Computed values

| Crystal | Symmetry | Case | Functional | Remark | Result | expt. |
|---|---|---|---|---|---|---|
| cubic YB6(110)/tetragonal CdSiAs2(101) | - | - | r2SCAN+rVV10 | - | shortest film–substrate distance 2.01 Å; interfacial dipole shift 0.87 eV | - |
| Ba3Ga4Si2 | #12 | - | r2SCAN | - | lattice constant a 12.69 Å; unit-cell parameter b 4.309 Å; cell parameter along the c axis 9.038 Å; crystal density 5.023 g/cc; nearest-neighbor distance averaged over all atoms 2.832 Å; β angle of the conventional unit cell 91.29 degrees | - |
| GaCrVO6 | #102 | - | r2SCAN+U shifted to the HSE06 gap | - | ordinary-ray index of refraction at a wavelength of 589 nm 3.07; refractive index along the c axis at 589 nm 2.93 | - |
| non-crystalline Si0.82Al0.18OxNy (N/(N+O) = 0.73) | - | - | r2SCAN+rVV10 | a learned potential made the glass | minimum thermal conductivity κ_min at 300 K from the Cahill model 1.5 W/(m K); high-temperature limit of the Cahill-Pohl minimum thermal conductivity 2.1 W/(m K); compressional wave velocity 9.08 km s⁻¹; transverse sound velocity 5.21 km s⁻¹ | - |
| Zr3RhPt2ZnAl2 | #38 | - | r2SCAN | - | partial DOS of Zr 4d states at E_F per eV and Zr atom 0.84; partial DOS of Rh 4d states at E_F per eV and Rh atom 0.44; partial DOS of Pt 5d states at E_F per eV and Pt atom 0.19; partial DOS of Zn 3d states at E_F per eV and Zn atom 0.010; partial DOS of Al 3p states at E_F per eV and Al atom 0.49 | - |
| NaCl-type mercury oxide | - | at 8 GPa | AM05 | - | volume 14 Å³/atom | HgO (Imm2) at ambient pressure: volume = 16.13 Å³/atom (diffraction) |
| K2TlSbCl6 | #146 | point defect Bi_Sb, 1 in 4 | HSE06 | - | calculated largest spacing between adjacent energy levels near the Fermi level 3.281 eV; calculated occupied-unoccupied gap 3.281 eV | - |
| LiCrSi2O6 pyroxene | #15 | - | r2SCAN+U | - | bulk modulus B 136 GPa | - |
| CaIr2O6 | #162 | (0001) facet | r2SCAN | - | surface ionisation energy 5.9 eV | - |
| NASICON Ti2(PO4)3 | - | - | r2SCAN | - | volume 14 Å³/atom | - |
| C30H12F6N2O2S4 | P-1 | - | r2SCAN+rVV10 | - | main component V_zz of the EFG tensor at O -17.6 ×10²¹ V/m²; quadrupole asymmetry parameter for oxygen 0.16; modulus of the oxygen nuclear quadrupole coupling e²Qq/h 10.9 MHz; highest O NQR frequency 3.26 MHz; main component V_zz of the EFG tensor at N -8.60 ×10²¹ V/m²; quadrupole asymmetry parameter for nitrogen 0.11 | - |
| Cu2WSe4 (copper tungsten selenide) | #111 | - | r2SCAN | signs depend on the cell's orientation | nonlinear optical coefficient d14 14.6 pm/V | - |
| La5Sb4S | #87 | - | r2SCAN+rVV10 | - | bandgap calculated with spin–orbit coupling (SOC) 0.00 eV | - |
| Au3TaSe4 | Ima2 | - | LDA | - | N(E) within ~0.4 eV of E_F 0.397 states/eV per atom | - |
| ordered Bi2Te0.5S2.5 | #12 | free holes | r2SCAN+SOC | The undoped crystal's own electrons and holes change the coefficient by 10 μV/K or more up to 10¹⁸ per cm³ at 300 K, up to 10²⁰ at 600 K and up to 10²⁰ at 900 K, and the second set's often at heavier doping and lower temperature too. Those values, of which some even have their sign reversed, hang on the gap, and on giving electrons and holes the same relaxation time. r2SCAN usually makes a gap too narrow. HSE06 gives these bands a gap of 0.33 eV | maximum S²σ/τ at 300 K 19 ×10¹⁰ W/(m K² s); maximum S²σ/τ at 600 K 35 ×10¹⁰ W/(m K² s); maximum S²σ/τ at 900 K 42 ×10¹⁰ W/(m K² s) | - |
| LiTaO2 | #194 | - | r2SCAN | - | magnetic moment 0.0 Bohr magnetons per atom | - |
| K3NaAg2Sb2 | Pm | - | r2SCAN+rVV10 shifted to the HSE06 gap | - | n(589 nm) at 35° from c 2.98; n (λ = 589 nm, E at 47° to a) 4.28; RI at 589 nm (along b) 4.57 | - |
| FeTi3Te6 | #148 | - | r2SCAN | - | Bader volume averaged over Fe sites 13.0 Å^3; Bader volume averaged over Ti sites 11.3 Å^3; Bader volume averaged over Te sites 34.4 Å^3 | - |
| BaPb2MnBr8 | #10 | - | r2SCAN+U+rVV10 | - | electron band mass 0.79 m0 | - |
| Ca2Sn (dicalcium stannide) | #62 | point defect Y_Ca, site 4c at 0.16 0.25 0.57, in the growth that favours it most | r2SCAN with HSE06 band edges | further charges may be stable | ΔE_f(q = +1) with the Fermi energy at the VBM -0.02 eV; ΔE_f(q = 0) with the Fermi energy at the VBM 0.36 eV | - |
| Ca3Pt2Zn2P4 | P-3m1 | - | r2SCAN | - | unscreened Drude plasma energy 3.98 eV; smallest principal Drude plasma energy ħω_p 0.27 eV; lowest plasmon energy ħω_pl 2.22 eV; extent of the optically clear region above the plasmon energy 0.00 eV; solar absorptance α_s (opaque) 58 % | - |
| rocksalt manganese monosulfide | - | - | r2SCAN+rVV10 | - | site-resolved spin magnetic moment of Mn 4.29 μ_B | ordered moment = 5 μB (α, for Mn, low temperature, neutron diffraction) |
| CaAu2Al | P63/mmc | - | r2SCAN | - | formation energy per atom -0.7 eV per atom | - |
| Zr3Pt2AuAl3 | #189 | - | r2SCAN | - | Zr 4d orbital occupancy per atom 3.0; occupied Zr 4d band center relative to the Fermi level -2.49 eV; Pt 5d orbital occupancy per atom 8.9; occupied Pt 5d band center relative to the Fermi level -4.17 eV; Au 5d orbital occupancy per atom 9.4; occupied Au 5d band center relative to the Fermi level -6.33 eV | - |